Simulation summary

1. MoMn2As2 (C2/m): r2SCAN+rVV10 mean atomic volume 16 Å^3/atom
2. TiCu2Al (P6_3/mmc): PBEsol mean atomic volume 14 Å^3/atom [experiment: TiCu2Al (Fm-3m): volume = 13.66 Å³/atom (diffraction)]
3. Na2Ni2TeO6 (C2/m): r2SCAN+U mean atomic volume 12 Å^3/atom
4. Ge4C (R3m): r2SCAN mean atomic volume 18 Å^3/atom
5. Ta3WAl12 (Immm), biaxial ε∥ = +3%, (001) plane: EAM (force field) mean atomic volume 17 Å^3/atom
6. GeSeTe (Immm), P = 4.5 GPa: rVV10 mean atomic volume 28 Å^3/atom
7. LiBiUS4 (Imma): r2SCAN+rVV10 mean atomic volume 26 Å^3/atom
8. zinc-blende SiGe (F-43m), -1% biaxial strain in the (110) plane: GFN1-xTB (tight binding) mean atomic volume 23 Å^3/atom